Computed values

Crystal, Space group, Functional, Bulk modulus [GPa], expt.
SrMg2SnSi, I4mm, DFT (r2SCAN), 48, -
MgPtIn, I4mm, DFT (PBEsol), 108, -
CsKCa2P2, P4mm, LDA+SOC, 28, -
Sc2Ga2Al3, C2/m, DFT (r2SCAN), 91, -
MoMn3Ni12, Im-3m, DFT (r2SCAN), 199, -
RuZn3, I4/mmm, DFT (r2SCAN), 152, -
La2O2Te (lanthanum oxytelluride), I4/mmm, DFT (r2SCAN), 72, -
Sr3V2O6, P-1, r2SCAN+U, 121, -
Sr2Rh6P5, I4/mmm, DFT (r2SCAN), 109, -
FeZrSbO6, P42nm, r2SCAN+U, 206, -
Hf3CoAl3Ge2, P-62m, DFT (r2SCAN), 136, -
ordered Ba0.5Sr0.5Si2, Pnma, DFT (r2SCAN), 31, -
mullite-type Bi2Al4O9, -, DFT (r2SCAN), 122, bulk modulus = 122 GPa (synchrotron powder XRD in diamond anvil cell)
Mg6Pd5As, Immm, DFT (r2SCAN), 95, -
Ba3GeAs4, Pnma, r2SCAN+rVV10, 38, -
Hf4TaN4, I4/m, DFT (r2SCAN), 263, -